Calculated properties

| Formula | Symmetry | Case | experiment | Method | Remark | Result |
|---|---|---|---|---|---|---|
| PdTa3S6 | P63/mcm | - | - | r²SCAN | - | plasma frequency 2.18 eV; rms Fermi velocity 2.36 ×10⁵ m/s; resistivity times mean free path 27.5 ×10⁻¹⁶ Ω m²; lowest plasma frequency 2.03 eV; highest plasma frequency 2.26 eV; resistivity times mean free path along best axis 26.8 ×10⁻¹⁶ Ω m² |
| trigonal C₆N₆Na₂Pt | P3̄1m, trigonal | +1.5% (0001) biaxial strain | unstrained C6N6Na2Pt (phase not stated): refractive index 1.549 (single crystal, least principal value) | HSE06+BSE | - | energy of the lowest bright exciton 5.410 eV; refractive index at 589 nm with excitons 1.695 |
| rhombohedral titanium indium nickel oxide TiInNi₂O₆ | R3, rhombohedral | - | - | r²SCAN | - | formation energy -2.0 eV/atom |
| trigonal yttrium copper iodide YCu₃I₆ | P3̄1c, trigonal | - | - | r²SCAN | - | bulk modulus 9 GPa |
| La2IrPd | P21/m | - | - | r²SCAN | - | bulk modulus 80 GPa |
| rhombohedral Ge₂N₇Ti₄ | R3̄m, rhombohedral | - | - | r²SCAN | - | magnetic moment 0.0 μB/atom |
| cubic barium platinum silicide BaPtSi | P2₁3, cubic | - | - | r²SCAN | - | mean linear thermal expansion at 300 K 8.6 ppm/K; mean linear thermal expansion from 300 to 1000 K 9.1 ppm/K; fully quasi harmonic thermal expansion at 300 K 8.9 ppm/K; mean Gruneisen parameter at 300 K 1.31; thermal pressure at 300 K 2.1 MPa/K; zero point swelling 0.35 % of volume |
| triclinic C₁₂H₄N₂S₂ | P1̄, triclinic | - | - | HSE | - | calculated band gap 1.0 eV |
| trigonal strontium magnesium gold silicide SrMgAu₂Si₂ | P3̄m1, trigonal | - | - | HSE | - | lowest optical phonon at the zone centre (negative if imaginary) 59.45 cm⁻¹ |
| orthorhombic IScSe | Pmmn, orthorhombic | - | - | HSE | - | calculated least direct gap 2.34 eV; calculated band gap with spin-orbit coupling 2.06 eV; calculated least direct gap with spin-orbit coupling 2.13 eV |
| β-potassium sulfate | - | - | - | BLYP | - | elastic constant C33 37.2 GPa; elastic constant C44 5.6 GPa; elastic constant C66 15.8 GPa |
| rhombohedral gold bismuth antimonide Au₂BiSb₃ | R3̄, rhombohedral | - | - | r2SCAN+rVV10 | - | mean interband ε2 from 800 to 2500 nm 40 |
| orthorhombic sodium calcium bismuth oxide Na₃Ca₂BiO₆ | Fddd, orthorhombic | - | - | r²SCAN | - | electron Frohlich coupling 2.11; electron polaron binding 128 meV; electron polaron mass 0.79 m_e; hole Frohlich coupling 6.01; mean longitudinal polar phonon 59 meV |
| orthorhombic magnesium hafnium nitride MgHfN₂ | Pnma, orthorhombic | hole transport | - | HSE06 + SOC | - | Seebeck coefficient at 600 K (doping 1e+18 per cm³) 522 μV/K; Seebeck coefficient at 600 K (doping 1e+19 per cm³) 326 μV/K; Seebeck coefficient at 600 K (doping 1e+20 per cm³) 147 μV/K; Seebeck coefficient at 600 K (doping 1e+21 per cm³) 49 μV/K |
| monoclinic GeLa₄PTe₂ | P2/m, monoclinic | - | - | r²SCAN | - | lattice constant a 7.690 Å; lattice constant b 4.445 Å; lattice constant c 7.899 Å |
| Ti2Bi5S12 | C2/m | - | - | r²SCAN | - | density of states within about 0.4 eV of the Fermi level 0.430 states/eV per atom |
| pyrochlore Mn₂O₇Tl₂ | - | - | ordered moment 2.5 μB (polycrystal, for Mn, 50 K, neutron powder diffraction), saturation magnetisation 0.4 T | r²SCAN | the magnetic order is undecided | largest atomic moment 2.56 μB; magnetisation 0.57 T; lead of parallel spins over the best other order 5 meV per magnetic atom |
| FeSbS | P21/c | - | - | r2SCAN shifted to the HSE06 gap | - | refractive index at 589 nm (along b) 4.83; refractive index at 589 nm (nearly perpendicular to the ab plane) 5.13; refractive index at 589 nm (at 6° from a) 5.32 |
| orthorhombic Bi₂O₆Se | Ccce, orthorhombic | Bi self-interstitial | - | r2SCAN with HSE06 band edges | - | transition level above valence band (+3/+1) 2.52 eV; transition level below conduction band (+3/+1) 1.01 eV |
| orthorhombic cesium platinum sulfide CsPtS₂ | Cmcm, orthorhombic | - | - | HSE | - | calculated band gap 0.8 eV |
| tetragonal yttrium ruthenium tin carbide Y₂RuSnC | P4/mmm, tetragonal | - | - | r²SCAN | metallic, and in good metals electrons carry most of the heat | bulk over shear modulus 2.20; longitudinal sound speed 5.16 km/s; transverse sound speed 2.75 km/s; mean sound speed 3.07 km/s; Debye temperature 338 K; minimum lattice thermal conductivity 0.81 W/(m K) |
| Li4Sr3Si2N6 | C2/m | Li vacancy | - | r2SCAN+rVV10, against HSE06's band edges | - | defect's acceptor level, above the valence-band top 0.30 eV; defect's deepest level, from the nearer band edge 0.30 eV |
| monoclinic FeO₁₆P₄Sb₃ | Pm, monoclinic | - | - | r2SCAN+U shifted to the HSE06 gap | - | refractive index at long wavelengths 1.92; electronic permittivity 3.68; refractive index at 589 nm 2.00; birefringence at long wavelengths 0.130; birefringence at 589 nm 0.122; onset of direct absorption at 1 per μm 2.21 eV |
| anatase (titanium dioxide) | - | complex formed by Nb substituting for Ti and a Ti vacancy | - | HSE | the host may rearrange around Nb_Ti–v_Ti(+1) | net spin moment (charge +1) 2 μB |